Calculated properties

[optB88-vdW] ordered Mg0.5Zn0.5Pd (Fm-3m, cubic): density of states within about 0.2 eV of the Fermi level = 0.431 states/eV per atom, mean Fermi velocity = 7.186 10⁵ m/s
[DD-RSH-CAM] yttrium oxytungstate (P212121, orthorhombic), point defect H_i: transition level above valence band (+1/0) = 4.52 eV, transition level below conduction band (+1/0) = 1.72 eV, transition level above valence band (0/-1) = 5.94 eV, transition level below conduction band (0/-1) = 0.30 eV
[r2SCAN] Rb2MnAs2 (Ibam, orthorhombic): shear modulus = 6 GPa, Young's modulus = 18 GPa
[r2SCAN] Ti2Ge (I4/mmm): field gradient Vzz (Ge) = -2.52 ×10²¹ V/m², field gradient's asymmetry (Ge) = 0.13, quadrupole coupling size (Ge) = 11.9 MHz, highest NQR line (Ge) = 1.98 MHz
[r²SCAN with spin–orbit coupling] Ba2CdB6O12 (R-3), electrons: highest power factor over relaxation time (300 K) = 3.1 ×10¹⁰ W/(m K² s), highest power factor over relaxation time (600 K) = 8.6 ×10¹⁰ W/(m K² s), highest power factor over relaxation time (900 K) = 15 ×10¹⁰ W/(m K² s)
[r2SCAN] VCr4Ir5 (P4/mmm, tetragonal): shear modulus = 129 GPa, Young's modulus = 326 GPa, Poisson ratio = 0.27, density = 14.9 g/cm³, hydrostatic bulk modulus = 231 GPa, universal anisotropy index = 1.0
[r²SCAN with HSE06 band edges] bronze-phase titanium(IV) oxide, point defect Al_Ti, site multiplicity 4, Wyckoff letter i, coordinates 0.19, 0, 0.78 (remark: further charges may be stable): unpaired electrons (charge 0) = 1, unpaired electrons (charge -1) = 0.00
[r2SCAN] Ce2Pt2In (P4/mbm, tetragonal): states at the Fermi level = 1.26 per eV per atom
[r2SCAN] Cu3(AsF6)F6 (Im-3m, cubic): shear modulus = 33.8 GPa, Young's modulus = 90.1 GPa, Poisson ratio = 0.33, density = 3.73 g/cm³, hydrostatic bulk modulus = 90.6 GPa, universal anisotropy index = 2.2
[HSE06] Gd2Ti2O7 (C2/m), (111) surface, ending in O over GdO, from the bulk band edges: surface ionization energy = 7.1 eV
[HSE06 with spin–orbit coupling] Al0.75Ga0.25As/GaAs0.5P0.5 heterojunction on a (001) GaAs substrate: electron barrier from the first layer into the second = 0.058 eV, hole barrier from the first layer into the second = -0.285 eV, computed first layer's gap = 1.961 eV, computed second layer's gap = 1.734 eV
[r2SCAN] Ca3Au4Ga7 (C2/m): reflectance (450 nm) = 65 %, reflectance (550 nm) = 70 %, reflectance (633 nm) = 71 %, reflectance (650 nm) = 71 %
[r2SCAN] Sc7Zr2 (Cmcm, orthorhombic): magnetisation = 0.16 T, spin polarisation at Fermi level = -15 %
[r²SCAN+D4] double perovskite Ca2AlNbO6: lattice constant a = 5.348 Å, lattice constant b = 5.414 Å, lattice constant c = 9.277 Å, cell angle β = 125.08 degrees [observed: a = 5.378, b = 5.416 Å (diffraction, on the paper's own axes)]
[r2SCAN] Sr2GdRuO6 (I4/m): mean spins with what they induce (Gd) = 6.95 μB, mean spins with what they induce (Ru) = 2.88 μB
[HSE06] TaPd (P4/nmm, tetragonal): density of states within about 0.2 eV of the Fermi level = 0.359 states/eV per atom, mean Fermi velocity = 6.082 10⁵ m/s, shear modulus (Hill average) = 90.05 GPa, Young's modulus (Hill average) = 238.1 GPa, elastic constant C11 = 297.9 GPa, elastic constant C12 = 213.3 GPa
[PBEsol] Ag4SnSb (P4/mmm): lowest optical phonon at the zone centre (negative if imaginary) = 47.96 cm⁻¹
[r2SCAN] Ir8Cu (I4/mmm, tetragonal): unscreened plasma energy of free electrons = 4.81 eV, least unscreened plasma energy over polarisations = 4.69 eV, plasmonic quality −ε1/ε2 at 633 nm = 0.64, sunlight absorbed by an opaque piece = 22 %, daylight through a 10 nm film = 10 %, width of hyperbolic range = 0.00 eV
[HSE06] Ba4MgSi2N6 (Fddd), (011) surface, ending in Ba over Ba and N, from the bulk band edges: surface ionization energy = 2.2 eV
[r2SCAN] Ho(SeO3)Cl (Pnma, orthorhombic): strongest infrared line = 654 cm-1, strongest infrared line's intensity = 1008 km/mol, total infrared intensity = 3495 km/mol, highest polar longitudinal frequency = 910 cm-1
[r²SCAN shifted to the HSE06 gap] Na4ScNp3S8 (R-3m, rhombohedral): refractive index at long wavelengths = 2.58, electronic permittivity = 6.68, refractive index at 589 nm = 2.98, birefringence at long wavelengths = 0.557, birefringence at 589 nm = 0.976, onset of direct absorption at 1 per μm = 1.26 eV
[r2SCAN] GdAuIn (P-62m, hexagonal): field gradient Vzz (Gd) = -5.70 ×10²¹ V/m², field gradient's asymmetry (Gd) = 0.96, quadrupole coupling size (Gd) = 175 MHz, highest NQR line (Gd) = 100 MHz, field gradient Vzz (In) = -5.72 ×10²¹ V/m², field gradient's asymmetry (In) = 0.18
[PBEsol] Cs3KH4O4 (P1, triclinic): transverse speed of sound in a polycrystal = 1.626 km/s, elastic Debye temperature = 211.6 K
[r2SCAN] D011 nickel trialuminide: resistivity rise at 300 K = 0.39 % per K, resistivity at 77 K = 1.5 μΩ cm, resistivity of 8nm wire along best of three axes at 300 K = 27 μΩ cm, current weighted mean free path at 300 K = 13 nm, Drude lifetime at 300 K = 14 fs, electronic thermal conductivity by Wiedemann Franz at 300 K = 53 W/(m K)